Calculated properties

MgH6Cu3O6Cl2 (space group P-3m1); HSE06 hybrid DFT; unit-cell edge length a: 6.274 Å; cell parameter along the c axis: 5.806 Å [observed: a = 6.273, c = 5.747 Å (293 K, diffraction)]
2H-CuAlO2 (space group P63/mmc), +0.8% biaxial strain in the (10-10) plane; HSE06 hybrid DFT; calculated smallest valence-to-conduction band gap at the same k-point: 3.951 eV; strain energy E_s: 1.908 meV atom⁻¹; mean biaxial stress (tension positive): 3.778 GPa
Ti-Ag-Al compound TiAgAl (space group No. 71); PET-OMAD-S (machine-learned potential); VRH shear modulus G: 48.93 GPa; Hill-averaged Young's modulus: 127.9 GPa; VRH Poisson's ratio: 0.307; longitudinal sound speed in the polycrystalline material: 5.281 km/s; polycrystalline transverse sound velocity: 2.788 km/s; elastic Debye temperature θ_D: 367.8 K
ordered Mo0.5W0.5Pt2 (space group No. 12), under biaxial strain of +1.6% in the (100) plane, other dimensions fixed; r2SCAN meta-GGA; mean nearest-neighbor separation: 2.758 Å; distance from platinum to the closest atom in its first coordination shell: 2.741 Å; maximum distance from Pt to its first-shell neighbors: 2.864 Å
BaSb2B4O12 (space group No. 15), for T = 300 K; r2SCAN meta-GGA; lattice thermal conductivity along the a axis: 3.8 W/(m K); phonon thermal conductivity along b: 1.9 W/(m K); phonon thermal conductivity parallel to c: 2.5 W/(m K)
zinc bromide (ZnBr2) (space group No. 142), Br-site Se (Se_Br), Wyckoff position 32g (0.01, -0.0, 0.88); r2SCAN+rVV10 with HSE06 band edges; number of unpaired electrons per defect of charge +1: 0.00; number of unpaired electrons per defect of charge 0: 1; number of unpaired electrons per defect of charge -1: 0.00
WMoS4 (space group Amm2), interstitial S, in the growth that favours it most; r2SCAN+rVV10 with HSE06 band edges (remark: further charges may be stable); E_form (E_F at midgap): 2.92 eV
ordered Ba0.25Sr0.625Ca0.125 (space group No. 55); r2SCAN meta-GGA; E_above_hull: 6 meV atom⁻¹; cohesion energy: 1.90 eV per atom; mass density: 2.73 g/cm³
Ni2Ge(101)/Ge2Sb2Te5(0001) interface; r2SCAN+rVV10 (remark: this method failed a lab check: work of separation); work of separation: 0.96 J/m^2
Ca-Au-In compound CaAu8In3 (space group No. 160); r2SCAN meta-GGA; CIELAB lightness L*: 82; colour parameter a*: 4; colour coordinate b*: 3; C*: 5
barium zirconium titanium oxide (Ba4Zr3TiO12) (space group No. 123), electron carriers; HSE06+SOC; (S²σ/τ)_max at T = 300 K: 3.5 ×10¹⁰ W/(m K² s); (S²σ/τ)_max at T = 600 K: 6.9 ×10¹⁰ W/(m K² s); (S²σ/τ)_max at T = 900 K: 10 ×10¹⁰ W/(m K² s)
V3Sb(100)/Zr(10-10) interface; r2SCAN+rVV10; work of separation: 3.93 J/m^2; minimum atom–atom distance between film and substrate: 2.47 Å; work function of the film minus that of the substrate: -0.15 eV